Calculated properties

ilmenite-type sodium manganese trichloride
functional: r2SCAN+U+rVV10
hole effective mass in the lightest direction: 4.48 m_0
separation ΔE between the top valence band and the next lower band at the hole band edge: 0.31 eV

w-aluminum nitride, -0.75% biaxial strain parallel to (0001)
functional: DFT (PBEsol)
calculated lowest direct band-gap energy E$_{dir}$: 4.267 eV
experiment: unstrained AlN (wurtzite, P63mc): band gap = 6.2 eV (300 K, direct)

RuCuTi$_{2}$ [No. 123]
functional: DFT (PBEsol)
E$_{form}$: -0.4 eV per atom

FeNbN$_{2}$ [No. 194]
functional: r2SCAN meta-GGA
net spin moment: 0.0 μB/atom

Ca$_{6}$HgPbO$_{2}$ [No. 225]
functional: r2SCAN meta-GGA
net spin moment: 0.0 μB/atom

HfMoC [P3m1]
functional: r2SCAN meta-GGA
frequency of the lowest Γ-point optical mode (negative values denote imaginary frequencies): 122.6 1/cm

rocksalt titanium carbide [No. 225], +1.6% biaxial (110) strain at constant perpendicular cell length
functional: GFN1-xTB (tight binding)
remark: without LO-TO splitting
highest Γ-point phonon frequency: 357 1/cm

BaMg$_{4}$Cd$_{4}$ [No. 139]
functional: DFT (PBEsol)
net spin moment: 0.0 μB/atom

hcp cadmium [No. 194]
functional: PET-OMat-S (machine-learned potential)
remark: doubtful: it relaxed to a cell whose proportions differ from the given one's by over 8%
volume: 23 Å³ per atom
experiment: volume = 21.59 Å³/atom (diffraction)

Li$_{2}$MgZrF$_{8}$ [No. 82], wavelength: 532
functional: at 532 nm, LDA carried to HSE06's gap by Miller's rule
maximum phase-matched effective nonlinear coefficient at 532 nm: 0.00 pm/V
phase-matched second-harmonic figure of merit d_eff²/n³ at a fundamental wavelength of 532 nm: 0.00 pm²/V²
d$_{powder}$(532 nm): 0.15 pm/V
d$_{max}$ at 532 nm for E(2ω) ∥ E(ω): 0.21 pm/V

ZnPt₂Tb [No. 194]
functional: DFT (PBE)
density ρ: 13.39 g/cc
formation energy ΔE$_{cp}$ relative to the most competing phases: -40 meV/atom
density of states at the Fermi level: 0.38 per eV per atom

PbZrSi$_{2}$O$_{8}$ [No. 82]
functional: HSE06 hybrid DFT
calculated minimum direct band gap: 3.05 eV

MoP [P-6m2], at 16 GPa
functional: DFT (PBE)
volume: 14 Å³ per atom
experiment: MoP (P-6m2) at ambient pressure: volume = 14.35 Å³/atom (diffraction)

Ba$_{3}$AgSbO$_{6}$ [No. 167]
functional: r2SCAN meta-GGA
net spin moment: 0.0 μB/atom

RaAuBi [No. 187]
functional: r2SCAN+rVV10
density ρ: 10.19 g/cc
formation energy ΔE$_{cp}$ relative to the most competing phases: 18 meV/atom
cohesive energy per atom: 3.50 eV per atom
density of states at the Fermi level: 0.05 per eV per atom

La2InAl2Sb [Imm2], -3% biaxial strain in the (001) plane
functional: DFT (PBE)
volume: 26 Å³ per atom

Na$_{2}$Zn [No. 140]
functional: optB88-vdW
volume: 25 Å³ per atom

YAsTe [P4/nmm]
functional: r2SCAN+rVV10
E$_{form}$: -1.3 eV per atom

Mg$_{3}$PbBi [No. 156]
functional: r2SCAN meta-GGA
density ρ: 5.86 g/cc
cohesive energy per atom: 2.18 eV per atom
density of states at the Fermi level: 0.393 per eV per atom

Rb$_{2}$C$_{6}$H [No. 164]
functional: r2SCAN+rVV10, from the optical spectrum
free-carrier plasma frequency ω$_{p}$: 3.71 eV

Li3AgPCl [R3m]
functional: PET-OMat-S (machine-learned potential)
E$_{form}$: -0.8 eV per atom

Rh$_{3}$Te$_{4}$ [No. 12]
functional: optB86b-vdW
density ρ: 8.82 g/cc
density of states at the Fermi level: 0.546 per eV per atom

LaSnPb$_{2}$ [No. 123]
functional: DFT-LDA
remark: doubtful
density of states within about 0.4 eV of the Fermi energy: 0.547 states/eV per atom

BaCu$_{4}$Se$_{3}$ [No. 63]
functional: HSE06 hybrid DFT
calculated energy gap: 0.7 eV